Calculated properties

orthorhombic Y$_{3}$Sc$_{4}$Rh$_{4}$ (Immm) | r2SCAN | bulk modulus B: 94 GPa
tetragonal RuBi$_{4}$ (P4/nbm) | r2SCAN+rVV10 | bulk modulus B: 70 GPa
MgWO4 (Cmcm) | PBEsol | bulk modulus B: 60 GPa [expt.: MgWO4 (P2/c): bulk modulus 144 GPa (single crystal, high-pressure single-crystal diffraction of Macavei and Schulz)]
triclinic Bi$_{6}$GaNb$_{3}$O$_{18}$ (P1) | r2SCAN | bulk modulus B: 76 GPa